Simulation summary

r2SCAN shifted to the HSE06 gap predicts that bradleyite (Na$_3$MgCO$_7$P) has a RI at 589 nm (along b) of 1.50, a refractive index n for 589 nm light polarised nearly normal to the b–c plane of 1.57 and a n at 589 nm along the indicatrix axis 8° from the crystallographic c axis of 1.57. As measured, Na3MgCO7P (P21/m) has a refractive index of 1.525 (bradleyite, at 589 nm).
r2SCAN meta-GGA predicts that Cs$_3$B$_3$O$_4$(OH)$_4$·2H$_2$O (space group Cmc2$_1$, orthorhombic) has an energy above hull (E$_{hull}$) of 0.0 meV/atom, a crystal binding energy relative to isolated atoms of 4.60 eV/atom and a density ρ of 3.49 g/cm^3.
SG4 predicts that Ba2SnO4 (space group Fddd) has a static dielectric constant ε$_0$ of 11.
r2SCAN meta-GGA gives ThCo2Ge2 (space group I4/mmm) an interband contribution to ε$_2$ at 0.5 eV of 32, an interband contribution to ε$_2$ at 0.75 eV of 17, an interband contribution to ε$_2$ at 1 eV of 12, an interband contribution to ε$_2$ at 1.25 eV of 14, an interband contribution to ε$_2$ at 1.5 eV of 12 and an interband contribution to ε$_2$ at 2 eV of 13.
r2SCAN shifted to the HSE06 gap predicts that KZn2(BO3)Cl2 (space group R32) has an optical absorption edge at 1 μm⁻¹ (direct transitions only) of 5.99 eV, a calculated energy difference ΔE (absorption onset minus band gap) of 0.40 eV, an optical absorption edge at 10 μm⁻¹ (direct transitions only) of 6.64 eV, an α at 589 nm (direct transitions only) of 0.00 per μm and a theoretical maximum power conversion efficiency of a 0.5 μm thick solar cell from direct absorption of 0.0 %.
r2SCAN meta-GGA predicts that In$_5$AgZr$_4$ (space group P4/mmm, tetragonal) has an average Bader charge of Zr of 0.87 e, an average Bader charge of Ag of -0.31 e and an average Bader charge of In of -0.64 e.
r2SCAN meta-GGA gives Fe$_8$LaCa$_3$As$_8$ (space group C2/m, monoclinic) a formation energy per atom of -0.6 eV/atom.
HSE06 + spin-orbit coupling predicts that electrons in orthorhombic sodium perchlorate (space group Cmcm, orthorhombic) has a maximum S²σ/τ at 300 K of 3.2 ×10¹⁰ W/(m K² s), a maximum S²σ/τ at 600 K of 8.7 ×10¹⁰ W/(m K² s) and a maximum S²σ/τ at 900 K of 16 ×10¹⁰ W/(m K² s).
r2SCAN+rVV10 gives FrSbS3 (space group P21) a K$_0$ of 17 GPa.
r2SCAN meta-GGA predicts that Ga$_2$Co$_3$La (space group P6/mmm, hexagonal) has a formation energy per atom of -0.2 eV/atom.
r2SCAN with HSE06's shift predicts that Te$_{0.39}$Si$_{0.37}$Se$_{0.24}$ glass (remark: a learned potential made the glass) has a real part of the refractive index at 1550 nm of 2.654.
revTPSS gives Co$_2$SrBaO$_6$ (space group P4/mmm, tetragonal) (started as P4/m) (remark: doubtful: it includes the strain energy of another functional's geometry) a structural energy difference relative to the P4/mmm form of -0.01 meV/atom.
r2SCAN+rVV10 gives AgVICl6 (space group P1) a volume of 27 Å³ per atom.
r2SCAN+rVV10 with HSE06 band edges gives Li on Cd's site in CdInPS (space group R3m) (in the growth that favours it most) (remark: further charges may be stable) a defect formation energy at mid-gap of 0.73 eV.
mBJ gives calcium zirconate (space group P4/mbm, tetragonal) a median energy of optical transitions of 9.054 eV.
r2SCAN+rVV10 predicts that ThSr$_2$BaSe$_7$ (space group Imm2, orthorhombic) has an occupied Se 4p band center relative to the valence band maximum of -1.85 eV.
phonons at Γ and the response to a field (r2SCAN+D4) predicts that CdAs$_2$Cl$_2$ (space group R-3m, rhombohedral) (temperature: 900, bands: hse06, carriers: electrons, doping: 19) has an AMSET input static dielectric constant ε$_0$ of 7.7 and an effective polar optical phonon energy of 25 meV.
r2SCAN meta-GGA gives Zn$_2$Pd$_8$Se (space group P4/mmm, tetragonal) (remark: metallic, and in good metals electrons carry most of the heat) a bulk modulus divided by modulus of rigidity of 3.63, a longitudinal wave speed c$_L$ of 4.53 km s⁻¹, a v$_t$ of 2.03 km s⁻¹, an average sound velocity of 2.29 km s⁻¹, a θ$_{Debye}$ of 275 K and a lower limit of lattice thermal conductivity of 0.78 W/m·K.
r2SCAN meta-GGA predicts that Sn$_2$ZnSr$_2$OS$_6$ (space group P-42$_1$m, tetragonal) has a formation energy per atom of -1.4 eV/atom.
HSE06+D3 gives C$_8$H$_{10}$ (space group Pbca, orthorhombic) (remark: doubtful: two programs disagree under rVV10) an a-axis lattice constant of 5.859 Å and a c lattice constant of 6.946 Å. As measured, it has a = 5.953, b = 16.743, c = 7.059 Å (150 K, diffraction, on the paper's own axes).
r2SCAN meta-GGA predicts that Sn$_2$Pt$_2$Ce (space group P4/nmm, tetragonal) has a density of states at the Fermi energy including spin-orbit interaction of 0.57 per eV per atom.
HSE06 hybrid DFT predicts that scandium oxide (space group R-3, rhombohedral) has a calculated band gap of 5.9 eV. In the lab, Sc2O3 (Ia-3) shows a band gap of 6.3 eV.
r2SCAN meta-GGA gives the a-SiO$_2$–W interface (remark: a learned potential made the glass) an EWF of 4.24 eV, a work function Φ of the detached electrode of 4.34 eV and an unrelaxed work of separation of 1.81 J m-2.
r2SCAN meta-GGA predicts that Ru$_4$Fe$_5$Si$_3$ (space group Imm2, orthorhombic) has a formation energy per atom of -0.4 eV/atom.